1. TiSnPtS₆ (Cm, #8): HSE06 hybrid DFT theoretical direct band gap 1.743 eV
2. CsZnInBr₂Cl₄ (C2, #5): GGA-PBEsol theoretical direct band gap 3.309 eV
3. cubic boron arsenide, at p = 6 GPa: HLE16 theoretical direct band gap 3.519 eV [experiment: BAs (zinc blende, F-43m) at ambient pressure: smallest direct gap 4.12 eV (300 K, spectroscopic ellipsometry)]
4. MgZn5S4Te2 (P3m1): HSE06 hybrid DFT theoretical direct band gap 1.222 eV
5. CoAsO₄ (C2/m, #12), (100) in-plane biaxial strain of -2.4%: HISS theoretical direct band gap 5.899 eV
6. ScGa2Al2N5 (R3m): TM theoretical direct band gap 2.540 eV
7. YInOS2 (P4/nmm): HSE06 hybrid DFT theoretical direct band gap 2.295 eV
8. Bi2Se3 (P21/m), (100) surface, 14.4 Å film: r2SCAN meta-GGA theoretical direct band gap 1.434 eV [experiment: bulk Bi2Se3 (tetradymite type, R-3m): band gap 0.28 eV]
9. MnAlSi (Pnma): HLE16 theoretical direct band gap 0.735 eV
10. sodium hydrogen sulfide (I4/m, #87), +2.4% biaxial strain in (001), no Poisson relaxation: HSE06 hybrid DFT theoretical direct band gap 3.862 eV
11. Ca₂GeS₄ (P2₁/m, #11): HSE06 hybrid DFT theoretical direct band gap 3.384 eV
12. C₁₂H₈AgN₅O₃ (C2, #5), at p = 1.5 GPa: rVV10 theoretical direct band gap 1.510 eV
13. Li₇O₂Cl₃ (I4/mmm, #139), at the lattice parameters of Li₇O₂Br₃: HSE06 hybrid DFT theoretical direct band gap 6.329 eV
14. Ga2AlP2As (I-4m2), -2.25% biaxial strain in the (001) plane: GGA-PBEsol theoretical direct band gap 1.467 eV
15. Zn₃Al₂S₅Se (R3, #146), (0001) in-plane biaxial strain of +2%: revPBE0 theoretical direct band gap 4.018 eV, median energy of optical transitions 8.204 eV
16. Ca₂MgS₃ (P-3m1, #164): HSE06 hybrid DFT theoretical direct band gap 4.434 eV, directionally averaged hole effective mass (harmonic mean) 0.508 m_0
17. Hg₂Zn₄S₅Se (R3m, #160), (0001) in-plane biaxial strain of +1%: HSE06 hybrid DFT theoretical direct band gap 1.555 eV, energy relative to the unstrained structure 1.636 meV per atom, half-trace of the in-plane stress tensor (compression negative) 1.156 GPa
18. Na₂La₄Ta₂S₁₁O (P1, #1), at p = 1.5 GPa: revPBE0 theoretical direct band gap 3.135 eV
19. C₅₂H₃₂N₆ (P-1, #2), at p = 1 GPa: HSE06+D3(BJ) (remark: doubtful: the cell isn't fully relaxed) theoretical direct band gap 2.314 eV
20. Cd2Sn2S3Se (Cm), on the lattice of Sn2Pb2S3Se: WC theoretical direct band gap 0.791 eV
21. ordered Mg₀.₇₅Hg₀.₂₅Se (P-43m, #215), (111) in-plane biaxial strain of +0.8%: r2SCAN0 theoretical direct band gap 3.092 eV
22. Cd₂ZnSe₃ (P3m1, #156): GGA-PBEsol theoretical direct band gap 0.550 eV [experiment: Cd2ZnSe3 (alloy, P63mc): band gap 1.99 eV (295 K, photoluminescence)]
23. zinc silicon phosphide (Pna2₁, #33): HSE06 hybrid DFT theoretical direct band gap 2.242 eV [experiment: ZnSiP2 (I-42d): smallest direct gap 3.03 eV (80 K, thermoreflection)]
24. BeCd₃S₄ (I-42m, #121): PBEsol0 theoretical direct band gap 3.241 eV